{"compound": "alpha-rhombohedral B", "system": "(0001)-plane biaxial strain: -1%", "method": "DFT-PBEsol", "hole effective mass (harmonic mean over directions) [m_e]": 0.267, "E_strained − E_unstrained [meV per atom]": 3.364, "mean biaxial stress (tension positive) [GPa]": -6.110, "measured": "unstrained B (β-rhombohedral, R-3m): hole mass = 1.8 m_e"}
{"compound": "Co1 Si1 V1", "space_group": "F-43m, cubic", "method": "DFT (LDA)", "hole effective mass (harmonic mean over directions) [m_e]": 0.628}
{"compound": "C1 Ge1", "space_group": "R-3m, rhombohedral", "system": "+2% strain applied along the [1-100] axis", "method": "GFN1-xTB (tight binding)", "hole effective mass (harmonic mean over directions) [m_e]": 0.241, "E_strained − E_unstrained [meV per atom]": 3.964, "uniaxial stress σ (positive in tension) [GPa]": 4.863}
{"compound": "Pt4 S3 Te1", "space_group": "I-42m, tetragonal", "method": "DFT-PBEsol", "remark": "doubtful: the gap is so narrow that the bands may be inverted", "hole effective mass (harmonic mean over directions) [m_e]": 0.578}
{"compound": "BaSb2O6", "space_group": "P-31m", "method": "DFT (LDA)", "remark": "doubtful", "hole effective mass (harmonic mean over directions) [m_e]": 2.371}
{"compound": "zinc-blende GaP", "system": "fixed AlP cell", "method": "DFT (LDA)", "hole effective mass (harmonic mean over directions) [m_e]": 0.198, "measured": "unstrained GaP (F-43m): hole mass = 0.67 m_e (300 K)"}
{"compound": "Li2 O2 Pd1", "space_group": "Immm, orthorhombic", "method": "DFT-PBE", "remark": "doubtful", "hole effective mass (harmonic mean over directions) [m_e]": 2.372}
{"compound": "Hf1 O4 Ti1", "space_group": "I-4m2, tetragonal", "system": "+2.4% equibiaxial strain in (001), other strain components zero", "method": "DFT-r2SCAN", "hole effective mass (harmonic mean over directions) [m_e]": 2.485}
{"compound": "Mo1 S2 Te2 W1", "space_group": "Cm, monoclinic", "method": "rev-vdW-DF2", "hole effective mass (harmonic mean over directions) [m_e]": 1.539}
{"compound": "ZnSiN2", "space_group": "R-3m", "method": "DFT-PBE", "hole effective mass (harmonic mean over directions) [m_e]": 0.677}
{"compound": "antifluorite Li2O", "system": "pressurized to 2.5 GPa", "method": "GLLB-SC", "hole effective mass (harmonic mean over directions) [m_e]": 1.669}
{"compound": "α-GeTe", "space_group": "R3m, rhombohedral", "system": "(0001)-plane biaxial strain: -1.6%", "method": "DFT-r2SCAN", "hole effective mass (harmonic mean over directions) [m_e]": 0.181, "E_strained − E_unstrained [meV per atom]": 4.321, "mean biaxial stress (tension positive) [GPa]": -1.526, "measured": "GeTe (R3m): hole mass = 0.3 m_e (2e+20 carriers per cm³, density-of-states)"}
{"compound": "Bi4 I4 S1 Se3", "space_group": "Pm, monoclinic", "method": "GLLB-SC", "remark": "doubtful", "hole effective mass (harmonic mean over directions) [m_e]": 2.763}
{"compound": "F8 Sn1 Ti1", "space_group": "Cmmm, orthorhombic", "method": "DFT (LDA)", "remark": "doubtful", "hole effective mass (harmonic mean over directions) [m_e]": 3.331}
{"compound": "zinc-blende BAs", "system": "(111)-plane biaxial strain: +1.6%", "method": "DFT-PBEsol", "hole effective mass (harmonic mean over directions) [m_e]": 0.230, "VRH shear modulus G [GPa]": 123.6, "modulus of elasticity (Hill average) [GPa]": 278.8, "E_strained − E_unstrained [meV per atom]": 7.659, "mean biaxial stress (tension positive) [GPa]": 5.532, "measured": "unstrained BAs (cubic, F-43m): Young's modulus = 388 GPa (single crystal); unstrained BAs (zinc blende, F-43m): shear modulus = 128 GPa (single crystal, from measured elastic constants)"}
{"compound": "Al2 As1 Sb1", "space_group": "P-4m2, tetragonal", "method": "DFT-PBEsol", "hole effective mass (harmonic mean over directions) [m_e]": 0.185, "VRH shear modulus G [GPa]": 33.59, "modulus of elasticity (Hill average) [GPa]": 85.29, "stiffness matrix element C11 [GPa]": 113.1, "stiffness matrix element C12 [GPa]": 25.93}
{"compound": "layered LiCoO2", "system": "pressurized to 5 GPa", "method": "DFT-r2SCAN", "remark": "doubtful", "hole effective mass (harmonic mean over directions) [m_e]": 4.235}
{"compound": "rock-salt BaS", "method": "revTPSS", "hole effective mass (harmonic mean over directions) [m_e]": 0.600}
{"compound": "rock-salt SrTe", "space_group": "Fm-3m", "system": "+2.4% biaxial strain in the (110) plane, other dimensions held", "method": "WC", "hole effective mass (harmonic mean over directions) [m_e]": 0.340}
{"compound": "β-Li3Sb", "method": "DFT-PBEsol", "hole effective mass (harmonic mean over directions) [m_e]": 0.279, "VRH shear modulus G [GPa]": 27.78, "modulus of elasticity (Hill average) [GPa]": 65.50, "stiffness matrix element C11 [GPa]": 48.77, "stiffness matrix element C12 [GPa]": 26.60}
{"compound": "Ag1 O2 Sb1", "space_group": "C2/m, monoclinic", "method": "AM05", "hole effective mass (harmonic mean over directions) [m_e]": 1.365}
{"compound": "rutile SnO2", "method": "GLLB-SC", "hole effective mass (harmonic mean over directions) [m_e]": 1.754}
{"compound": "Al2 N3 Sc1", "space_group": "P3m1, trigonal", "system": "+3% [0001] uniaxial strain, lateral dimensions fixed", "method": "DFT-PBE", "remark": "doubtful", "hole effective mass (harmonic mean over directions) [m_e]": 1.012}
{"compound": "Mg1 O3 Ti1", "space_group": "C2/m, monoclinic", "system": "(001)-plane biaxial strain: +2%", "method": "DFT-r2SCAN", "hole effective mass (harmonic mean over directions) [m_e]": 2.738, "E_strained − E_unstrained [meV per atom]": 6.784, "mean biaxial stress (tension positive) [GPa]": 5.119}
{"compound": "Ba1 Te2", "space_group": "I4/mcm, tetragonal", "system": "(001)-plane biaxial strain: -1%", "method": "DFT-PBEsol", "remark": "doubtful: the gap is so narrow that the bands may be inverted", "hole effective mass (harmonic mean over directions) [m_e]": 0.350}
{"compound": "rhombohedral BaTiO3", "system": "-0.8% strain applied along the [0001] axis", "method": "DFT-PBE", "remark": "doubtful", "hole effective mass (harmonic mean over directions) [m_e]": 1.488}
{"compound": "zinc-blende CdSe", "system": "-1.6% strain applied along the [001] axis", "method": "DFT-PBEsol", "hole effective mass (harmonic mean over directions) [m_e]": 0.116, "VRH shear modulus G [GPa]": 15.24, "modulus of elasticity (Hill average) [GPa]": 41.70, "E_strained − E_unstrained [meV per atom]": 0.567, "uniaxial stress σ (positive in tension) [GPa]": -0.361, "measured": "CdSe (F-43m): Young's modulus = 53 GPa (film, on GaSb (211)B substrate, nanoindentation); unstrained CdSe (P63mc): hole mass = 0.6 m_e (density-of-states), shear modulus = 15.3 GPa"}
{"compound": "Al1 In1 N2", "space_group": "R-3m, rhombohedral", "method": "revPBE", "remark": "doubtful", "hole effective mass (harmonic mean over directions) [m_e]": 0.711}
{"compound": "CdZn3O4", "space_group": "P-43m", "method": "mBJ", "hole effective mass (harmonic mean over directions) [m_e]": 0.898}
{"compound": "Na2H2SbCl", "space_group": "Pm", "system": "at 4 GPa", "method": "GLLB-SC", "hole effective mass (harmonic mean over directions) [m_e]": 0.836}
{"compound": "antifluorite Na2S", "method": "DFT (LDA)", "remark": "doubtful", "hole effective mass (harmonic mean over directions) [m_e]": 0.900}
{"compound": "Al2 As1 P1", "space_group": "P-4m2, tetragonal", "system": "(001)-plane biaxial strain: +1%", "method": "DFT-PBEsol", "hole effective mass (harmonic mean over directions) [m_e]": 0.277, "VRH shear modulus G [GPa]": 42.58, "modulus of elasticity (Hill average) [GPa]": 107.7, "stiffness matrix element C11 [GPa]": 140.4, "stiffness matrix element C12 [GPa]": 31.97}